Within DFT (r2SCAN), ScIr5SnB3 (Pmc21) is found to have an E_f of -0.4 eV atom⁻¹.
Cu6La5O4S7 (#74) was studied in hybrid DFT (HSE06), where its theoretical VBM–CBM gap equals 0.0 eV. In the lab, it shows an optical gap of 2.0 eV (orthorhombic layered oxysulfide, powder, 298 K, diffuse reflectance).
RuSbS (P21/c) was studied in DFT (r2SCAN), where its average Bader volume of Ru equals 15.9 Å³, its average Bader volume of Sb equals 21.4 Å³ and its average Bader volume of S equals 18.2 Å³.
O8RhSrV2 (#164) was studied in DFT (r2SCAN), where its average Bader volume of Sr equals 17.5 Å³, its average Bader volume of Rh equals 10.6 Å³, its average Bader volume of V equals 7.7 Å³ and its average Bader volume of O equals 16.0 Å³.